First-principles data

We ran HSE06 on BeO (F-43m) and found that its atomic volume is 6.8 Å³ per atom. As measured, BeO (P63mc) has a volume of 6.90 Å³/atom (diffraction). We ran r2SCAN+U on SrCrVO₅ (C2/c) (600 K) and found that its lattice thermal conductivity (k_L) is 2.4 W/mK, its lattice thermal conductivity κ_pure of isotopically pure material is 2.4 W/mK, its lattice thermal conductivity at a crystallite size of 100 nm is 2.2 W/mK, its phonon thermal diffusivity is 0.82 mm²/s, its C_V is 2.95 MJ/(m³ K) and its anharmonic phonon line width in % of frequency (heat-capacity-weighted average) is 4.6. We ran r2SCAN on beryllium sulphide (BeS) (P6₃mc) (300 K) and found that its frequency at which the normalised accumulated lattice thermal conductivity reaches 50% is 145 cm⁻¹ and its frequency at which the normalised accumulated lattice thermal conductivity reaches 90% is 259 cm⁻¹. When an In_Cd center in Cu₂CdSnTe₃S (Cm) is calculated with DD-RSH-CAM, the (+1/0) level relative to the valence band maximum is 0.85 eV and the (+1/0) level's depth below the conduction band minimum is 0.02 eV. We ran r2SCAN on NaTlGa₂Te₄ (P4/mcc) and found that its atomic volume is 30.5 Å³ per atom. We ran r2SCAN on Cu2HgSnTeS3 (Cm) and found that its atomic volume is 23.4 Å³ per atom. We ran EAM (force field) on CuAg₄Au₃Al (Cm) and found that its atomic volume is 16.3 Å³ per atom. When Hf₂NbGe (P4/mmm) is calculated with r2SCAN, the Drude plasma energy ħΩ_p is 4.13 eV, the root-mean-square Fermi velocity is 4.07 ×10⁵ m/s, the figure of merit ρ_0λ is 12.4 ×10⁻¹⁶ Ω m², the smallest intraband plasma frequency is 3.77 eV, the Drude plasma energy (maximum over directions) is 4.30 eV and the ρ_0λ along the best axis is 11.1 ×10⁻¹⁶ Ω m².